DFT results

At the r²SCAN+U level, MnGeTeO6 (P-31c) shows a bulk modulus of 140 GPa. According to r²SCAN + SOC, YbAuBi (P6_3mc) (remark: The undoped crystal's own electrons and holes change the coefficient by 10 μV/K or more up to 10²¹ per cm³ at 300 K, up to 10²¹ at 600 K and up to 10²¹ at 900 K, and the second set's often at heavier doping and lower temperature too. Those values, of which some even have their sign reversed, hang on the overlap, and on giving electrons and holes the same relaxation time. r2SCAN can close a real gap) has an undoped Seebeck coefficient at 300 K in the density-of-states scattering model of -58 μV K⁻¹, an undoped Seebeck coefficient at 600 K in the density-of-states scattering model of -102 μV K⁻¹ and an undoped Seebeck coefficient at 900 K in the density-of-states scattering model of -95 μV K⁻¹. According to vdW-DF-cx, CuSnSbTe (R3m) has a computed band gap of 0.0 eV. At the r2SCAN meta-GGA level, HfNiPt (P4/nmm) shows an asymmetry parameter of the electric field gradient at Hf of 0.00, an EFG tensor eigenvalue V_zz for Ni of -1.08 ×10²¹ V/m² and an asymmetry parameter of the electric field gradient at Ni of 0.00. According to r2SCAN meta-GGA, Ti4Au2Zn5 (P2/m) has a J_s of 0.003 T and a Fermi-level spin polarization of 11 %. At the rVV10 level, ordered HfSe0.5S1.5 (P-3m1) shows an enthalpy of formation of -1.6 eV/atom. At the r²SCAN with HSE06 band edges level, a cobalt substitutional on magnesium in ordered Mg0.75Zn0.25O (Cm) (position 2a, x/a = 0.25, y/b = 0, z/c = 0.92) shows a (2+/+) level's depth below the conduction band minimum of 3.93 eV, a (+/0) level relative to the valence band maximum of 1.96 eV and a (+/0) level's depth below the conduction band minimum of 2.36 eV. According to r²SCAN+rVV10, CaCu (P63/mmc) has an absorption cross section per unit volume of a small sphere in water from 400 to 700 nm of 46 μm²/μm³ and an absorption cross section per unit volume of a small sphere in water from 700 to 1350 nm of 5.8 μm²/μm³. At the r2SCAN meta-GGA level, Ca2CuZn3Ge4 (P-4m2) shows an EFG tensor eigenvalue V_zz for Ca of 0.98 ×10²¹ V/m², an asymmetry parameter of the electric field gradient at Ca of 0.43, an abs(C_Q) for Ca of 0.968 MHz, a max. NQR freq. (Ca) of 0.204 MHz, an EFG tensor eigenvalue V_zz for Cu of -0.80 ×10²¹ V/m² and an asymmetry parameter of the electric field gradient at Cu of 0.00. At the r2SCAN meta-GGA level, Y2MnRh4Ge3 (P-4m2) shows a shear modulus of 42.2 GPa, an E-modulus of 116 GPa, a transverse contraction ratio of 0.37, a ρ_calc of 8.18 g/cm^3, a B of 146 GPa and a universal anisotropy index A^U of 0.18. At the r2SCAN meta-GGA level, RbAgO2 (Pmmm) shows a length of lattice vector a of 3.052 Å, a unit cell dimension b of 3.778 Å, a c-axis lattice parameter of 6.011 Å, a ρ_calc of 5.399 g/cm^3, an average distance from each atom to its closest neighbor of 2.253 Å and a mean interatomic distance between rubidium and its 10 nearest neighbouring atoms of 2.975 Å. In the lab, NdFeO3 (Pnma) shows a formation enthalpy of -1358 kJ/mol (298.15 K, solid-state electrochemical cells and DSC). At the r²SCAN+U level, orthorhombic neodymium orthoferrite shows an enthalpy of formation of -2.8 eV/atom. At the r2SCAN meta-GGA level, interstitial chromium diffusion in rutile germanium dioxide (q = +3, unpaired electrons: 3) shows a migration energy along [1 0 0] of 1.79 eV and an activation barrier for 3D migration (upper bound) of 1.88 eV. At the HSE06 hybrid DFT level, L12 Pt3Sn (+1% uniaxial strain parallel to [111]) shows a N(E) within ~0.2 eV of E_F of 0.219 states/eV per atom, a mean carrier speed at the Fermi energy of 3.861 10⁵ m/s, an E(ε) − E(0) of 1.205 meV atom⁻¹ and a σ_uniaxial (tensile > 0) of 2.379 GPa. At the r²SCAN+U level, La2CoGaO6 (R-3) shows an elastic tensor component C15 of 14.6 GPa. According to r²SCAN+rVV10, SrSb2O4 (C2/m) (at 300 K) has an upper cut-off frequency enclosing 50% of the integrated spectral thermal conductivity κ(ω) of 46 cm^-1 and an upper cut-off frequency enclosing 90% of the integrated spectral thermal conductivity κ(ω) of 324 cm^-1. According to r2SCAN meta-GGA, SrPdAu (Imma) has an elastic tensor component C44 of 42.0 GPa, an elastic tensor component C55 of 40.6 GPa and an elastic tensor component C66 of 25.0 GPa. According to DFT-LDA, the (001) surface of Ba2Mg2ScBi4 (C2/m) (7.2 Å film) has a work function φ of 2.5 eV. At the r2SCAN meta-GGA level, FeRh2Cu2 (R-3m) shows a J_s of 0.90 T and a Fermi-level spin polarization of -40 %. According to r2SCAN meta-GGA, UOs3B2 (P6/mmm) has a density of states at the Fermi level with spin-orbit coupling of 0.45 per eV per atom. According to G₀W₀@r²SCAN, Ba4AlSi3 (Pmm2) has a τ_e at 2 eV (G₀W₀) of 3.4 fs, a λ_IMFP of electrons at an energy of 2 eV (G0W0) of 1.6 nm, a λ_IMFP of electrons at an energy of 5 eV (G0W0) of 0.6 nm, an inelastic lifetime τ of 2 eV holes in the G0W0 approximation of 3.1 fs and an inelastic scattering length of holes at 2 eV in the G0W0 approximation of 0.77 nm. According to r²SCAN+rVV10 shifted to the HSE06 gap, IrBr2Cl6 (C2/c) has a 589 nm refractive index along an indicatrix axis inclined at 4° to a of 1.87, an index of refraction along b at a wavelength of 589 nm of 2.46 and a n(589 nm) nearly ⊥ ab of 2.64. According to r²SCAN+rVV10, Ag(111)/orthorhombic perovskite-type SrSnO3(001) has an interfacial spacing d of 1.87 Å. According to r²SCAN+rVV10, copper(I) dicyanamide (Cmcm) has a magnetization M of 0.0 Bohr magnetons per atom. According to r²SCAN+U, VP2O7 (C2/c) (temperature: 600 K) has a cubic-to-harmonic force ratio in percent at classical thermal displacements of 18, a 4ph percentage of the scattering rate of heat-carrying modes of 17 and a percentage contribution of tunneling to thermal conductivity of 14. At the r2SCAN meta-GGA level, La2Ni3RuSb4 (P-4m2) shows a shortest Ni–Sb bond length of 2.53 Å, a shortest Ru–Sb bond length of 2.63 Å and a shortest La–Ni bond length of 3.36 Å. As measured, InAs (F-43m) has a surface ionisation energy of 5.42 eV. At the r²SCAN+rVV10 level, the (11-20) face of WZ indium arsenide (terminated by InAs over InAs, from the bulk band edges) shows a surface ionization potential of 5.0 eV. At the r²SCAN+rVV10 with HSE06 band edges level, a fluorine substitutional on selenium in ZnIn2TeSe3 (P1) (Wyckoff 1a (0.65, 0.62, 0.75), at the chemical potential limit that most favors the defect) shows a defect formation energy at the valence band maximum (q = +1) of 0.34 eV, a defect formation energy at the valence band maximum (q = -1) of 2.38 eV and a defect formation energy at the valence band maximum (q = -2) of 4.69 eV. At the r2SCAN meta-GGA level, HfZrS (C2/m) shows an absorptive part of the interband relative permittivity at 3 eV of 15 and an absorptive part of the interband relative permittivity at 5 eV of 8.2. According to r2SCAN meta-GGA, Zn4SeTe3 (Cmmm) has a ρ_calc of 6.723 g/cm^3, an average distance from each atom to its closest neighbor of 2.777 Å, a length of lattice vector a of 8.045 Å, a unit cell dimension b of 11.26 Å, a c-axis lattice parameter of 3.943 Å and a mean distance between the zinc site and the 6 closest atoms of 2.817 Å. At the r²SCAN+rVV10 level, Cs3AuTe (P2_1/m) shows an E above hull of 17 meV atom⁻¹, a crystal binding energy relative to isolated atoms of 2.60 eV/atom, a ρ_calc of 5.26 g/cm^3 and a ΔH_f (incl. SOC) of -0.849 eV/atom. According to r²SCAN+rVV10, Sr2NiGa (R3m) has an absorption cross section per unit volume of a small sphere in water from 400 to 700 nm of 42 μm²/μm³ and an absorption cross section per unit volume of a small sphere in water from 700 to 1350 nm of 8.1 μm²/μm³.